Within r2SCAN, Re_Mn in V-Cr-Mn compound V3CrMn in C2/c, #15 (site fraction 1/6) is found to have an a-axis length of 4.114 Å, a lattice parameter b of 14.60 Å, a c-axis length of 4.093 Å, a ⟨d⟩ from the doped site to its 8 NNs of 2.540 Å and a volumetric strain based on volume per atom of 1.377 %.
Within r2SCAN, scandium titanium tin nitride (ScTiSnN) in P-3m1, #164 is found to have an a-axis length of 3.224 Å, a c-axis length of 13.91 Å, a ρ_calc of 5.980 g cm⁻³ and a mean nearest-neighbour (NN) spacing of 2.366 Å.
Within r2SCAN, Sn substituting for Co in Co2FeAl in Fm-3m (1 in 16) is found to have an a-axis length of 5.735 Å, a ⟨d⟩ from the doped site to its 8 NNs of 2.620 Å and a volumetric strain based on volume per atom of 4.105 %.
the Zr-Ag-Au-In compound Zr8AgAuIn2 in C2/m, #12 was studied in r2SCAN, where its a-axis length equals 8.697 Å, its lattice parameter b equals 8.716 Å, its c-axis length equals 7.198 Å, its ρ_calc equals 8.072 g cm⁻³, its mean nearest-neighbour (NN) spacing equals 3.071 Å and its conventional-cell β equals 107.6 °.
hexagonal PtPb was studied in r2SCANh, where its a-axis length equals 4.306 Å and its c-axis length equals 5.493 Å. In experiments on it, a = 4.258, c = 5.467 Å (anti-NiAs type, 298 K).
Within r2SCAN+rVV10, Mo3ReSe4Te4 in Pm (-0.5% uniaxial strain along [010]) is found to have an a-axis length of 5.981 Å, a lattice parameter b of 3.366 Å, a c-axis length of 13.70 Å, a ρ_calc of 7.830 g cm⁻³, a mean nearest-neighbour (NN) spacing of 2.590 Å and a d_min(Te–first shell) of 2.704 Å.
Si_Al (site 1 of 3) in La-Pd-Cu-Al compound La2PdCu3Al4 in P-4m2, #115 (site fraction 1/16) was studied in r2SCAN, where its a-axis length equals 4.295 Å, its c-axis length equals 10.21 Å, its ⟨d⟩ from the doped site to its 4 NNs equals 2.452 Å and its volumetric strain based on volume per atom equals -0.604 %.
Within HSE06, Ba2Sc2O5 in Pbam (at 4 GPa) is found to have an a-axis length of 5.893 Å, a lattice parameter b of 11.66 Å, a c-axis length of 3.952 Å, a ρ_calc of 5.437 g cm⁻³, a mean nearest-neighbour (NN) spacing of 2.150 Å and a d_min(Ba–first shell) of 2.651 Å.
the Hf-Pd compound HfPd2 in Fmmm, #69 was studied in r2SCAN, where its a-axis length equals 4.816 Å, its lattice parameter b equals 4.820 Å, its c-axis length equals 8.703 Å, its ρ_calc equals 12.87 g cm⁻³, its mean nearest-neighbour (NN) spacing equals 2.787 Å and its mean nearest-neighbour (NN) distance of hafnium for a coordination number of 10 equals 2.820 Å.
cupric oxide in Cmce, #64 (relaxed from Cmce) was studied in r2SCAN+rVV10, where its a-axis length equals 3.904 Å, its lattice parameter b equals 5.209 Å, its c-axis length equals 7.836 Å, its ρ_calc equals 6.631 g cm⁻³, its mean nearest-neighbour (NN) spacing equals 1.962 Å and its minimum distance from Cu to any other atom equals 1.962 Å. As measured, CuO (C2/c) has a density of 6.4 g/cm³ (293 to 298 K).
Within r2SCAN, ordered Mg0.25Cd0.25Zn0.5Te in Pm, #6 is found to have an a-axis length of 7.367 Å, a lattice parameter b of 4.452 Å and a c-axis length of 7.683 Å.
B19 TiPd in Pmma (-1% uniaxial strain along [001]) was studied in r2SCAN, where its a-axis length equals 4.585 Å, its lattice parameter b equals 2.781 Å, its c-axis length equals 4.826 Å, its ρ_calc equals 8.327 g cm⁻³, its mean nearest-neighbour (NN) spacing equals 2.720 Å and its d_min(Ti–first shell) equals 2.720 Å. Experimentally, TiPd (Pmma) has a = 4.55 Å (powder, X-ray diffraction, on the paper's own axes).
Ti2Fe2Ir2SnAl in P-4m2, #115 (uniaxially strained by -1% along [110]) was studied in r2SCAN, where its a-axis length equals 4.226 Å, its c-axis length equals 6.307 Å, its ρ_calc equals 10.88 g cm⁻³, its mean nearest-neighbour (NN) spacing equals 2.613 Å, its d_min(Fe–first shell) equals 2.604 Å and its first-shell Fe bond distance (max.) equals 3.290 Å.
Ga_Al (3-fold site) in Rh-Al compound RhAl3 in P63/mmc, #194 (site fraction 1/24) was studied in r2SCAN, where its a-axis length equals 4.256 Å, its c-axis length equals 7.745 Å, its ⟨d⟩ from the doped site to its 3 NNs equals 2.477 Å and its volumetric strain based on volume per atom equals 0.045 %.
Within PBEsol, the Co-Pt-Ni compound CoPtNi in P3m1, #156 (+1.5% equibiaxial strain in (11-20)) is found to have an a-axis length of 2.646 Å, a c-axis length of 6.286 Å, a ρ_calc of 13.80 g cm⁻³, a mean nearest-neighbour (NN) spacing of 2.491 Å, a d_min(Ni–first shell) of 2.437 Å and a first-shell Ni bond distance (max.) of 2.693 Å.
Within r2SCAN, L10 VIr is found to have an a-axis length of 2.740 Å and a c-axis length of 3.636 Å. Experiment gives it a = 2.74, c = 3.68 Å (tetragonally distorted CsCl type).
stannite copper cadmium tin selenide was studied in r2SCAN, where its a-axis length equals 5.852 Å, its c-axis length equals 11.47 Å, its ρ_calc equals 5.699 g cm⁻³ and its mean nearest-neighbour (NN) spacing equals 2.471 Å. Experiment gives it a = 5.81 Å and a density of 5.77 g/cm³ (tetragonal).
Within rev-vdW-DF2, thiospinel manganese thiochromite is found to have an a-axis length of 9.977 Å. Experiment gives it a = 10.06 Å (spinel).
Hf2GeS4Se2 in Cm, #8 was studied in r2SCAN+D3(BJ), where its a-axis length equals 6.392 Å, its lattice parameter b equals 10.82 Å, its c-axis length equals 6.065 Å, its ρ_calc equals 5.667 g cm⁻³, its mean nearest-neighbour (NN) spacing equals 2.407 Å and its conventional-cell β equals 90.79 °.
the Mg-Pt-Ag compound Mg3Pt12Ag in P4/mmm, #123 was studied in r2SCAN, where its a-axis length equals 3.950 Å and its c-axis length equals 15.68 Å.
potassium indium chloride (K2InCl3) in Immm, #71 was studied in HSE06, where its a-axis length equals 4.512 Å, its lattice parameter b equals 6.371 Å, its c-axis length equals 13.60 Å, its ρ_calc equals 2.543 g cm⁻³, its mean nearest-neighbour (NN) spacing equals 3.174 Å and its mean nearest-neighbour (NN) distance of indium for a coordination number of 6 equals 3.221 Å.
Si_Ge in perovskite zinc metagermanate in Pnma, #62 (site fraction 1/8) was studied in r2SCAN, where its a-axis length equals 5.054 Å, its lattice parameter b equals 7.275 Å, its c-axis length equals 4.969 Å, its ⟨d⟩ from the doped site to its 6 NNs equals 1.821 Å and its volumetric strain based on volume per atom equals -1.365 %.
alpha-quartz silica in P3221, #154 was studied in PBEsol, where its a-axis length equals 4.950 Å and its c-axis length equals 5.442 Å. As measured, it has a = 4.91, c = 5.394 Å (quartz).
Within r2SCAN, Ti_V in kagome-staircase nickel orthovanadate (site fraction 1/4) is found to have an a-axis length of 5.862 Å, a lattice parameter b of 11.39 Å, a c-axis length of 8.202 Å, a ⟨d⟩ from the doped site to its 4 NNs of 1.841 Å and a volumetric strain based on volume per atom of -0.002 %.